Simulation summary

GaOCl (Pmmn, no. 59) by r²SCAN+rVV10 → vibrational entropy (50 K) 5.1 J/(mol K), vibrational entropy (100 K) 18.6 J/(mol K), vibrational entropy (200 K) 46.8 J/(mol K), vibrational entropy (298 K) 69.6 J/(mol K), vibrational entropy (600 K) 116.7 J/(mol K), vibrational entropy (1000 K) 153.6 J/(mol K)
MoO5P (Cc, no. 9) by r²SCAN+U → vibrational entropy (50 K) 6.3 J/(mol K), vibrational entropy (100 K) 25.9 J/(mol K), vibrational entropy (200 K) 71.4 J/(mol K), vibrational entropy (298 K) 112.0 J/(mol K), vibrational entropy (600 K) 205.1 J/(mol K), vibrational entropy (1000 K) 286.3 J/(mol K)
Sc2Ag2GeO6 (C2/m, no. 12) by r²SCAN → vibrational entropy (50 K) 26 J/(mol K), vibrational entropy (100 K) 70 J/(mol K), vibrational entropy (200 K) 158 J/(mol K), vibrational entropy (298 K) 235 J/(mol K), vibrational entropy (600 K) 402 J/(mol K), vibrational entropy (1000 K) 536 J/(mol K)
HoCsS2 (R-3m, no. 166) by r²SCAN+rVV10 → vibrational entropy (50 K) 22.8 J/(mol K), vibrational entropy (100 K) 58.4 J/(mol K), vibrational entropy (200 K) 112.8 J/(mol K), vibrational entropy (298 K) 149.2 J/(mol K), vibrational entropy (600 K) 216.8 J/(mol K), vibrational entropy (1000 K) 267.6 J/(mol K)
BiBO3 (P2_1/c, no. 14) by r²SCAN → vibrational entropy (50 K) 12.0 J/(mol K), vibrational entropy (100 K) 34.5 J/(mol K), vibrational entropy (200 K) 73.0 J/(mol K), vibrational entropy (298 K) 103.5 J/(mol K), vibrational entropy (600 K) 171.0 J/(mol K), vibrational entropy (1000 K) 228.5 J/(mol K)
BaZnSe2O8 (R-3, no. 148) by r²SCAN → vibrational entropy (50 K) 28 J/(mol K), vibrational entropy (100 K) 86 J/(mol K), vibrational entropy (200 K) 190 J/(mol K), vibrational entropy (298 K) 272 J/(mol K), vibrational entropy (600 K) 448 J/(mol K), vibrational entropy (1000 K) 590 J/(mol K)
Ga2MnTe3S (P1, no. 1) by r²SCAN+rVV10 → vibrational entropy (50 K) 44.8 J/(mol K), vibrational entropy (100 K) 109.2 J/(mol K), vibrational entropy (200 K) 205.8 J/(mol K), vibrational entropy (298 K) 270.2 J/(mol K), vibrational entropy (600 K) 388.5 J/(mol K), vibrational entropy (1000 K) 476.7 J/(mol K)
Ra2H2Te (I4/mmm) by r²SCAN+rVV10 → vibrational entropy (50 K) 41.5 J/(mol K), vibrational entropy (100 K) 85.0 J/(mol K), vibrational entropy (200 K) 136.5 J/(mol K), vibrational entropy (298 K) 170.5 J/(mol K), vibrational entropy (600 K) 243.0 J/(mol K), vibrational entropy (1000 K) 303.0 J/(mol K)
Sr2EuCu2GaO7 (Ima2) by r²SCAN → vibrational entropy (50 K) 22 J/(mol K), vibrational entropy (100 K) 83 J/(mol K), vibrational entropy (200 K) 208 J/(mol K), vibrational entropy (298 K) 308 J/(mol K), vibrational entropy (600 K) 512 J/(mol K), vibrational entropy (1000 K) 672 J/(mol K)
epsilon-ZnO2H2 by r²SCAN → vibrational entropy (50 K) 7.0 J/(mol K), vibrational entropy (100 K) 22.0 J/(mol K), vibrational entropy (200 K) 50.0 J/(mol K), vibrational entropy (298 K) 74.5 J/(mol K), vibrational entropy (600 K) 131.0 J/(mol K), vibrational entropy (1000 K) 181.5 J/(mol K); vs experiment: standard entropy 81.2 J/(mol K) (single crystal, 298 K)
L12 Ag3Mg (Pm-3m, no. 221) by r²SCAN → vibrational entropy (50 K) 23.2 J/(mol K), vibrational entropy (100 K) 64.8 J/(mol K), vibrational entropy (200 K) 123.6 J/(mol K), vibrational entropy (298 K) 161.6 J/(mol K), vibrational entropy (600 K) 230.0 J/(mol K), vibrational entropy (1000 K) 280.4 J/(mol K)
TlLiO2 (I4_1/amd, no. 141) by r²SCAN → vibrational entropy (50 K) 16.4 J/(mol K), vibrational entropy (100 K) 42.0 J/(mol K), vibrational entropy (200 K) 86.0 J/(mol K), vibrational entropy (298 K) 118.8 J/(mol K), vibrational entropy (600 K) 183.2 J/(mol K), vibrational entropy (1000 K) 233.2 J/(mol K)
YFeCo3B (P6/mmm) by r²SCAN → vibrational entropy (50 K) 10.2 J/(mol K), vibrational entropy (100 K) 43.8 J/(mol K), vibrational entropy (200 K) 110.4 J/(mol K), vibrational entropy (298 K) 159.6 J/(mol K), vibrational entropy (600 K) 256.8 J/(mol K), vibrational entropy (1000 K) 331.8 J/(mol K)
LaKO2 (R-3m, no. 166) by r²SCAN → vibrational entropy (50 K) 10.4 J/(mol K), vibrational entropy (100 K) 35.6 J/(mol K), vibrational entropy (200 K) 82.0 J/(mol K), vibrational entropy (298 K) 116.0 J/(mol K), vibrational entropy (600 K) 182.0 J/(mol K), vibrational entropy (1000 K) 232.0 J/(mol K)
TaCu3Te2S2 (Cmm2, no. 35) by r²SCAN → vibrational entropy (50 K) 39.2 J/(mol K), vibrational entropy (100 K) 107.2 J/(mol K), vibrational entropy (200 K) 214.4 J/(mol K), vibrational entropy (298 K) 286.4 J/(mol K), vibrational entropy (600 K) 420.8 J/(mol K), vibrational entropy (1000 K) 521.6 J/(mol K)
Ti11Se4 (C2/m) by r²SCAN → vibrational entropy (50 K) 20 J/(mol K), vibrational entropy (100 K) 105 J/(mol K), vibrational entropy (200 K) 284 J/(mol K), vibrational entropy (298 K) 416 J/(mol K), vibrational entropy (600 K) 664 J/(mol K), vibrational entropy (1000 K) 854 J/(mol K)
Fe2Se3O12 (R-3, no. 148) by r²SCAN+U → vibrational entropy (50 K) 29 J/(mol K), vibrational entropy (100 K) 94 J/(mol K), vibrational entropy (200 K) 226 J/(mol K), vibrational entropy (298 K) 337 J/(mol K), vibrational entropy (600 K) 581 J/(mol K), vibrational entropy (1000 K) 784 J/(mol K)
VZrP (Pnma, no. 62) by r²SCAN → vibrational entropy (50 K) 2.1 J/(mol K), vibrational entropy (100 K) 13.8 J/(mol K), vibrational entropy (200 K) 44.1 J/(mol K), vibrational entropy (298 K) 68.4 J/(mol K), vibrational entropy (600 K) 117.0 J/(mol K), vibrational entropy (1000 K) 154.2 J/(mol K)
beta1-ZnNi (P4/mmm, no. 123) by r²SCAN → vibrational entropy (50 K) 3.8 J/(mol K), vibrational entropy (100 K) 17.2 J/(mol K), vibrational entropy (200 K) 42.8 J/(mol K), vibrational entropy (298 K) 60.6 J/(mol K), vibrational entropy (600 K) 94.2 J/(mol K), vibrational entropy (1000 K) 119.4 J/(mol K)
Ru4Cu3LaO12 (Im-3, no. 204) by r²SCAN → vibrational entropy (50 K) 16 J/(mol K), vibrational entropy (100 K) 80 J/(mol K), vibrational entropy (200 K) 238 J/(mol K), vibrational entropy (298 K) 380 J/(mol K), vibrational entropy (600 K) 684 J/(mol K), vibrational entropy (1000 K) 928 J/(mol K)
K2SrZn2O4 (C2/m) by r²SCAN → vibrational entropy (50 K) 22.5 J/(mol K), vibrational entropy (100 K) 77.4 J/(mol K), vibrational entropy (200 K) 176.4 J/(mol K), vibrational entropy (298 K) 250.2 J/(mol K), vibrational entropy (600 K) 395.1 J/(mol K), vibrational entropy (1000 K) 507.6 J/(mol K)
Rb2S2 (Immm, no. 71) by r²SCAN+rVV10 → vibrational entropy (50 K) 32.4 J/(mol K), vibrational entropy (100 K) 77.2 J/(mol K), vibrational entropy (200 K) 135.6 J/(mol K), vibrational entropy (298 K) 172.8 J/(mol K), vibrational entropy (600 K) 240.4 J/(mol K), vibrational entropy (1000 K) 291.2 J/(mol K)
InFeLa3S7 (P6_3, no. 173) by r²SCAN → vibrational entropy (50 K) 50 J/(mol K), vibrational entropy (100 K) 143 J/(mol K), vibrational entropy (200 K) 298 J/(mol K), vibrational entropy (298 K) 406 J/(mol K), vibrational entropy (600 K) 607 J/(mol K), vibrational entropy (1000 K) 758 J/(mol K)
keithconnite (Pd20Te7) by r²SCAN → vibrational entropy (50 K) 208 J/(mol K), vibrational entropy (100 K) 516 J/(mol K), vibrational entropy (200 K) 929 J/(mol K), vibrational entropy (298 K) 1188 J/(mol K), vibrational entropy (600 K) 1652 J/(mol K), vibrational entropy (1000 K) 1995 J/(mol K)
rock-salt YSb (Fm-3m) by r²SCAN+rVV10 → vibrational entropy (50 K) 9.4 J/(mol K), vibrational entropy (100 K) 29.6 J/(mol K), vibrational entropy (200 K) 59.4 J/(mol K), vibrational entropy (298 K) 78.2 J/(mol K), vibrational entropy (600 K) 112.6 J/(mol K), vibrational entropy (1000 K) 137.8 J/(mol K)
Cu3VSe4 (P-43m) by r²SCAN → vibrational entropy (50 K) 33.6 J/(mol K), vibrational entropy (100 K) 95.2 J/(mol K), vibrational entropy (200 K) 199.2 J/(mol K), vibrational entropy (298 K) 271.2 J/(mol K), vibrational entropy (600 K) 405.6 J/(mol K), vibrational entropy (1000 K) 506.4 J/(mol K)
K2Li3FeO4 (P21/c) by r²SCAN+U → vibrational entropy (50 K) 12 J/(mol K), vibrational entropy (100 K) 50 J/(mol K), vibrational entropy (200 K) 133 J/(mol K), vibrational entropy (298 K) 205 J/(mol K), vibrational entropy (600 K) 357 J/(mol K), vibrational entropy (1000 K) 479 J/(mol K)
RhO2 (P4_2/mnm, no. 136) by r²SCAN → vibrational entropy (50 K) 1.2 J/(mol K), vibrational entropy (100 K) 7.2 J/(mol K), vibrational entropy (200 K) 25.5 J/(mol K), vibrational entropy (298 K) 43.5 J/(mol K), vibrational entropy (600 K) 85.8 J/(mol K), vibrational entropy (1000 K) 121.8 J/(mol K); vs experiment: standard entropy 45.12 J/(mol K) (298.15 K, second-law value from solid-state emf at 850-1050 K)
AuAgBaSiTe4 (C2, no. 5) by r²SCAN+rVV10 → vibrational entropy (50 K) 101.6 J/(mol K), vibrational entropy (100 K) 195.2 J/(mol K), vibrational entropy (200 K) 313.6 J/(mol K), vibrational entropy (298 K) 388.8 J/(mol K), vibrational entropy (600 K) 525.6 J/(mol K), vibrational entropy (1000 K) 626.4 J/(mol K)
Gd3RbF10 (P6_3mc, no. 186) by r²SCAN → vibrational entropy (50 K) 38 J/(mol K), vibrational entropy (100 K) 119 J/(mol K), vibrational entropy (200 K) 274 J/(mol K), vibrational entropy (298 K) 391 J/(mol K), vibrational entropy (600 K) 620 J/(mol K), vibrational entropy (1000 K) 795 J/(mol K)
Ti2ZrO6 (Cm, no. 8) by r²SCAN → vibrational entropy (50 K) 8.1 J/(mol K), vibrational entropy (100 K) 34.2 J/(mol K), vibrational entropy (200 K) 99.9 J/(mol K), vibrational entropy (298 K) 159.3 J/(mol K), vibrational entropy (600 K) 290.7 J/(mol K), vibrational entropy (1000 K) 399.6 J/(mol K)
Mg4MnTe4S (I-4) by r²SCAN+rVV10 → vibrational entropy (50 K) 60 J/(mol K), vibrational entropy (100 K) 142 J/(mol K), vibrational entropy (200 K) 272 J/(mol K), vibrational entropy (298 K) 362 J/(mol K), vibrational entropy (600 K) 530 J/(mol K), vibrational entropy (1000 K) 656 J/(mol K)